Simulation summary

We ran r²SCAN on B1 CZr and found that its volume is 13 A^3/atom. When it is measured, the volume is 12.98 Å³/atom (298 K, diffraction). When BaF2 (P4/nmm) (compare: structure) is calculated with RPBE, the RPBE equilibrium volume is 20.18 A^3/atom and the RPBE formation energy is -3.709 eV per atom. In the lab, BaF2 (Fm-3m) shows a volume of 19.86 Å³/atom (diffraction) and a formation enthalpy of -1207.1 kJ/mol, or -4.1703 eV/atom (298 K). We ran r²SCAN on Ba2CaF8Pb (P4/mmm) (remark: without LO-TO splitting) and found that its highest phonon wavenumber at q = 0 (without LO–TO splitting) is 347 cm^-1. We ran r2SCAN+rVV10 on ordered Te4I0.5Br0.5 (P1) and found that its ρ is 5.78 g/cm³, its energy above the convex hull of competing phases is 34 meV atom⁻¹ and its cohesive energy is 2.31 eV per atom. When ordered Ge0.75Si0.25 (P-4m2) is calculated with GGA-PBEsol, the second-order elastic constant C33 is 126.5 GPa, the second-order elastic constant C44 is 64.96 GPa, the Voigt-Reuss-Hill Poisson ratio ν_VRH is 0.212, the Vickers hardness (empirical model) is 8.036 GPa, the longitudinal acoustic velocity (polycrystalline average) is 5.600 km s⁻¹ and the transverse elastic wave velocity in the polycrystal is 3.385 km s⁻¹. When ordered Zr0.5Hf0.5N (R-3m) is calculated with r²SCAN, the DOS within ~0.2 eV of E_F is 0.304 states/eV per atom and the average band velocity magnitude at E_F is 8.349 10⁵ m/s. We ran GGA-PBEsol on L12 Al3Sc (with the lattice vectors of ScGa3) and found that its room-temperature resistivity is 6 μΩ cm. We ran r²SCAN on Bi2Li3Y (P-3m1) and found that its highest zone-centre vibrational wavenumber excluding the longitudinal-optical (LO) shift is 370 cm^-1, its frequency of the lowest-lying optical mode is 69 cm^-1 and its root-mean-square vibrational frequency is 217 cm^-1. We ran r²SCAN on LiNdS2 (R-3m) and found that its ΔH_f is -2.0 eV per atom. We ran HSE on AlLiSi (F-43m) and found that its theoretical direct band gap is 2.29 eV, its ρ is 2.00 g/cm³ and its energy above the convex hull of competing phases is -99 meV atom⁻¹. We ran PBE+D3 on CuAu-ordered GaP0.5As0.5 and found that its volume is 22 A^3/atom. When S4Se2W3 (P-62m) is calculated with HSE, the theoretical direct band gap is 2.02 eV. When ordered Na0.5Li0.5NO3 (R-3) is calculated with GGA-PBE, the transverse elastic wave velocity in the polycrystal is 2.757 km s⁻¹ and the elastic-constant Debye temperature T_D is 404.3 K. When B3O3P (Amm2) is calculated with r²SCAN, the ρ is 2.24 g/cm³, the energy above the convex hull of competing phases is 237 meV atom⁻¹ and the cohesive energy is 6.07 eV per atom. When HfSiTi (R3m) is calculated with r2SCAN+D3(BJ), the DOS within ~0.2 eV of E_F is 0.407 states/eV per atom and the average band velocity magnitude at E_F is 2.642 10⁵ m/s. We ran r2SCAN, for the best-conducting or the mean polarisation on BaPb2Tl2 (I4/mmm) and found that its lowest plasmon energy for the most conductive or the average polarisation is 9.92 eV. We ran GGA-PBE on InLi3 (I4/mmm) (with the lattice vectors of Li3Al) and found that its DOS within ~0.2 eV of E_F is 0.359 states/eV per atom and its average band velocity magnitude at E_F is 7.416 10⁵ m/s. When BiNbO6Sr2 (Pmm2) is calculated with GGA-PBEsol, the electron effective mass m* is 1.79 m_0. We ran PBEsol with the coupling to phonons on BiSbTh (I4/mmm) and found that its electronic specific heat coefficient γ is 2.97 mJ/(mol K²). When AgCdGaTe3 (Cm) is calculated with HSE06+D3, the volume is 31 A^3/atom. When β-O3TeTl2 is calculated with r2SCAN+rVV10, the ρ is 8.28 g/cm³, the energy above the convex hull of competing phases is 16 meV atom⁻¹ and the cohesive energy is 3.63 eV per atom. We ran r²SCAN on Hf2Ni2P (Cmcm) and found that its ΔH_f is -0.8 eV per atom. When ordered AgIn0.5Ga0.5S2 (I-4) is calculated with r²SCAN, the ΔH_f is -0.6 eV per atom. When SiSr (Cmcm) is calculated with GGA-PBEsol, the DOS within ~0.2 eV of E_F is 0.388 states/eV per atom, the average band velocity magnitude at E_F is 3.822 10⁵ m/s, the direction-averaged ω_p is 2.554 eV and the bulk resistivity × MFP, directional mean is 34.20 10⁻¹⁶ Ω m². When C2SiTi (P-4m2) (biaxial ε_∥ = -1%, (110) plane) is calculated with LDA, the volume is 11 A^3/atom. We ran GGA-PBEsol on ReSTe (F-43m) (remark: without LO-TO splitting) and found that its highest phonon wavenumber at q = 0 (without LO–TO splitting) is 448 cm^-1. When F4LiMo (P2_1/c) is calculated with r2SCAN+U, the ΔH_f is -2.9 eV per atom. We ran r²SCAN on KO4SrTa (I4mm) and found that its ρ is 6.00 g/cm³, its energy above the convex hull of competing phases is 23 meV atom⁻¹ and its cohesive energy is 6.12 eV per atom. When Cu8Li15Si8 (F-43m) is calculated with r2SCAN, from the optical spectrum, the free-carrier plasma frequency ω_p is 6.44 eV. We ran r2SCAN+rVV10 on LaTh2PS4 (P212121) and found that its volume is 24 A^3/atom. We ran a switching path on Br2I4Pb3 (R-3m) and found that its intrinsic ferroelectric switching field E_sw is 0.0 MV/cm. When AlAsIn2P2 (I-4m2) is calculated with GFN1-xTB (tight binding), the second-order elastic constant C44 is 26.59 GPa, the Voigt-Reuss-Hill Poisson ratio ν_VRH is 0.344, the Vickers hardness (empirical model) is 3.436 GPa, the longitudinal acoustic velocity (polycrystalline average) is 4.670 km s⁻¹, the transverse elastic wave velocity in the polycrystal is 2.275 km s⁻¹ and the elastic-constant Debye temperature T_D is 261.1 K.